Calculated properties

## TiNb2Ge2 in Pmc21
DFT-r2SCAN results
cell volume per atom: 16.4 Å³ per atom

## SrCa(TeO3)2 in P21/m
DFT-r2SCAN results
cell volume per atom: 16.2 Å³ per atom

## TiPt2 in Immm
DFT-r2SCAN results
cell volume per atom: 15.2 Å³ per atom

## Hf3W2Ga3H in P63/mcm
DFT-r2SCAN results
cell volume per atom: 15.5 Å³ per atom

## Cu2FeGaS4 in C2, No. 5
r²SCAN+rVV10 results
cell volume per atom: 18.1 Å³ per atom

## Tc3Ge in P63/mmc
DFT-r2SCAN results
cell volume per atom: 14.2 Å³ per atom

## Mn3As2 in Amm2
DFT-r2SCAN results
cell volume per atom: 17.4 Å³ per atom

## TiCl2 in Fm-3m, No. 225
PET-OMat-S (machine-learned potential) results
cell volume per atom: 20.4 Å³ per atom

## Ta2NbN3 in R32, No. 155, +1.2% biaxial strain in the (0001) plane
DFT-PBEsol results
cell volume per atom: 10.9 Å³ per atom

## TeO2 in P21
r²SCAN+rVV10 results
cell volume per atom: 15.2 Å³ per atom
lab value: TeO2 (P41212): volume = 14.70 Å³/atom (diffraction)

## Ca6Ge2Se3S5 in Cm, No. 8
DFT-HSE06 results
cell volume per atom: 24.2 Å³ per atom

## SrGaSnH in P3m1, No. 156
DFT-PBE results
cell volume per atom: 23.0 Å³ per atom
lab value: volume = 22.59 Å³/atom (diffraction)

## marcasite-type FeSe2 in Pnnm, No. 58, +1% uniaxial strain along [001]
PET-OMat-S (machine-learned potential) results
cell volume per atom: 16.7 Å³ per atom
lab value: unstrained FeSe2 (Pnnm): volume = 16.61 Å³/atom (diffraction)

## LaCu2 in P6/mmm, No. 191, +0.8% uniaxial strain along [0001]
DFT-PBEsol results
cell volume per atom: 19.8 Å³ per atom
lab value: unstrained LaCu2 (P6/mmm): volume = 20.81 Å³/atom (diffraction)

## TlFeF6 in Fm-3m, No. 225
DFT-r2SCAN results
cell volume per atom: 17.0 Å³ per atom

## RbTcN2 in I-42d, No. 122
r²SCAN+rVV10 results
cell volume per atom: 18.2 Å³ per atom

## AgCdVO4 in Cmcm
r²SCAN+rVV10 results
cell volume per atom: 13.3 Å³ per atom
lab value: AgCdVO4 (Pnma): volume = 13.29 Å³/atom (diffraction)

## LiYMgAs2 in P3m1
DFT-HSE06 results
cell volume per atom: 21.5 Å³ per atom

## K3Cr4F12 in P2/c
r²SCAN+U+rVV10 results
cell volume per atom: 14.2 Å³ per atom

## LuCuSbF in P4/nmm, No. 129
DFT-r2SCAN results
cell volume per atom: 17.3 Å³ per atom

## ScInN2 in R-3m, No. 166, +2.4% biaxial strain in the (10-10) plane
DFT-PBEsol results
cell volume per atom: 12.3 Å³ per atom

## NaCdIn2 in R-3m, No. 166
r²SCAN+rVV10 results
cell volume per atom: 23.9 Å³ per atom

## Gd5Cu10Ge3Si7 in I4mm
r²SCAN+rVV10 results
cell volume per atom: 15.9 Å³ per atom

## antifluorite Na2S
DFT-PBEsol results
cell volume per atom: 22.9 Å³ per atom
lab value: volume = 23.39 Å³/atom (diffraction)

## PdTa2S6 in C2/m, No. 12
DFT-PBE results
cell volume per atom: 23.3 Å³ per atom

## LaOs in P63/mmc, No. 194
DFT-r2SCAN results
cell volume per atom: 26.1 Å³ per atom

## IrB in P63/mmc, No. 194
DFT-r2SCAN results
cell volume per atom: 10.4 Å³ per atom

## ThZr(CN2)N2 in P4mm, No. 99
DFT-r2SCAN results
cell volume per atom: 17.2 Å³ per atom

## PbP in P-3m1, No. 164
DFT (LDA) results
cell volume per atom: 27.3 Å³ per atom

## GaAl2P3 in I-4m2
PET-MAD-S 1.6 (machine-learned potential) results
cell volume per atom: 20.4 Å³ per atom

## kotulskite (PdTe) in P63/mmc, No. 194
DFT-r2SCAN results
cell volume per atom: 21.8 Å³ per atom
lab value: volume = 21.17 Å³/atom (diffraction)

## HfTa2O6F2 in Cm, No. 8
DFT-r2SCAN results
cell volume per atom: 12.6 Å³ per atom